Calculated properties

At the r²SCAN level, hexagonal neodymium phosphate (NdPO4) shows a constant-volume heat capacity (Cv, 50 K) of 18.0 J/(mol K), a constant-volume heat capacity (Cv, 100 K) of 46.2 J/(mol K), a constant-volume heat capacity (Cv, 200 K) of 80.4 J/(mol K), a constant-volume heat capacity (Cv, 298 K) of 100.8 J/(mol K), a constant-volume heat capacity (Cv, 600 K) of 130.2 J/(mol K) and a constant-volume heat capacity (Cv, 1000 K) of 141.6 J/(mol K). Measurements on NdPO4 (P21/c) find a heat capacity of 104.8 J/(mol K) (298 K, calorimetry).
At the r²SCAN level, cubic Cs₂KRhF₆ [Fm3̄m] shows a constant-volume heat capacity (Cv, 50 K) of 82 J/(mol K), a constant-volume heat capacity (Cv, 100 K) of 143 J/(mol K), a constant-volume heat capacity (Cv, 200 K) of 198 J/(mol K), a constant-volume heat capacity (Cv, 298 K) of 221 J/(mol K), a constant-volume heat capacity (Cv, 600 K) of 241 J/(mol K) and a constant-volume heat capacity (Cv, 1000 K) of 246 J/(mol K).
According to r²SCAN, cubic Sc₃AlN [Pm3̄m] has a lowest optical-branch frequency at the BZ center (negative for an imaginary mode) of 226.4 cm⁻¹, a mean linear thermal expansivity at 300 K of 7.599 ppm/K, a macroscopic Grüneisen parameter at 300 K of 1.269, a Cp (300 K) of 108.60 J/(mol K) and a S_298.15 of 110.95 J/(mol K).
At the r²SCAN level, orthorhombic WMo₃B₄ [Imm2] shows an energy above the convex hull of 0.0 meV/atom, a cohesive energy (E_coh) of 6.70 eV per atom, an electronic density of states at the Fermi level N(EF) of 0.31 per eV per atom, a Sommerfeld parameter γ from the bare DOS at EF of 5.84 mJ/(mol K²), a ρ of 10.37 g/cm³ and a formation enthalpy with spin-orbit coupling of -0.485 eV per atom.
According to r²SCAN, orthorhombic Ta₆W₅Ir [Immm] has an energy above the convex hull of 18 meV/atom, a cohesive energy (E_coh) of 8.13 eV per atom, an electronic density of states at the Fermi level N(EF) of 0.43 per eV per atom, a Sommerfeld parameter γ from the bare DOS at EF of 12.1 mJ/(mol K²), a ρ of 18.26 g/cm³ and a formation enthalpy with spin-orbit coupling of -0.245 eV per atom.
At the r²SCAN+rVV10 level, amorphous C₈₉Si₁₁ (mass density 3.020 g cm⁻³) (remark: a learned potential made the glass) shows a vibrational contribution to the entropy at 300 K of 0.675 k_B per atom and a zero-point vibrational energy of 153 meV/atom.
At the r²SCAN, harmonic level, SrMg2(PO4)2 [P-3] shows a band-edge frequency ratio f_upper/f_lower of the first phononic bandgap calculated with r2SCAN (1 if no gap exists) of 1.06, a DFT-r2SCAN zero point energy of 88.0 meV/atom and a vibrational contribution to the entropy at 298 K using the r²SCAN functional of 237 J/(mol K).
At the r²SCAN level, Sc5Ni2Al4 [Pbam] shows an energy above the convex hull of 0.0 meV/atom, a cohesive energy (E_coh) of 4.55 eV per atom, an electronic density of states at the Fermi level N(EF) of 0.60 per eV per atom, a Sommerfeld parameter γ from the bare DOS at EF of 15.4 mJ/(mol K²) and a ρ of 3.82 g/cm³.
According to r²SCAN, orthorhombic Ta₆Mo₅Zn [Immm] has an energy above the convex hull of 44 meV/atom, a cohesive energy (E_coh) of 6.59 eV per atom, an electronic density of states at the Fermi level N(EF) of 0.63 per eV per atom, a Sommerfeld parameter γ from the bare DOS at EF of 18.0 mJ/(mol K²), a ρ of 13.62 g/cm³ and a formation enthalpy with spin-orbit coupling of -0.154 eV per atom.
According to r²SCAN, hexagonal Sm₃CuSiS₇ [P6₃] has a constant-volume heat capacity (Cv, 50 K) of 70 J/(mol K), a constant-volume heat capacity (Cv, 100 K) of 157 J/(mol K), a constant-volume heat capacity (Cv, 200 K) of 239 J/(mol K), a constant-volume heat capacity (Cv, 298 K) of 268 J/(mol K), a constant-volume heat capacity (Cv, 600 K) of 290 J/(mol K) and a constant-volume heat capacity (Cv, 1000 K) of 296 J/(mol K).
At the r²SCAN+rVV10 level, amorphous In₂O₃-SnO₂-ZrO₂ (molar ratio 37:42.5:20.5) (remark: a learned potential made the glass) shows a vibrational contribution to the entropy at 300 K of 2.53 k_B per atom and a zero-point vibrational energy of 64.1 meV/atom.
According to r²SCAN, monoclinic MgSiAsP [Cc] has a constant-volume heat capacity (Cv, 50 K) of 17.2 J/(mol K), a constant-volume heat capacity (Cv, 100 K) of 42.0 J/(mol K), a constant-volume heat capacity (Cv, 200 K) of 73.2 J/(mol K), a constant-volume heat capacity (Cv, 298 K) of 85.6 J/(mol K), a constant-volume heat capacity (Cv, 600 K) of 96.0 J/(mol K) and a constant-volume heat capacity (Cv, 1000 K) of 98.4 J/(mol K).
At the PBEsol+DMFT level, a (0001) surface slab of Ru₂Co₅ (about 14 Å thick ({111} on the underlying cubic axes), with Ir for the outermost Ru) shows a Sommerfeld constant of 69.790 mJ/(mol K²).
At the r²SCAN level, tetragonal Y₂ZnGa [P4/mmm] shows an energy above the convex hull of 42 meV/atom, a cohesive energy (E_coh) of 3.67 eV per atom, an electronic density of states at the Fermi level N(EF) of 0.60 per eV per atom, a Sommerfeld parameter γ from the bare DOS at EF of 5.64 mJ/(mol K²) and a ρ of 5.73 g/cm³.
According to PBEsol+DMFT, a (100) slab of tetragonal NiAlNO [P4/nmm] (5.3 Å film) has a Sommerfeld constant of 5.644 mJ/(mol K²).
At the r²SCAN level, orthorhombic zirconium ruthenium phosphide (ZrRuP) [Pnma] shows a constant-volume heat capacity (Cv, 50 K) of 12.9 J/(mol K), a constant-volume heat capacity (Cv, 100 K) of 37.8 J/(mol K), a constant-volume heat capacity (Cv, 200 K) of 60.3 J/(mol K), a constant-volume heat capacity (Cv, 298 K) of 67.5 J/(mol K), a constant-volume heat capacity (Cv, 600 K) of 72.9 J/(mol K) and a constant-volume heat capacity (Cv, 1000 K) of 74.1 J/(mol K).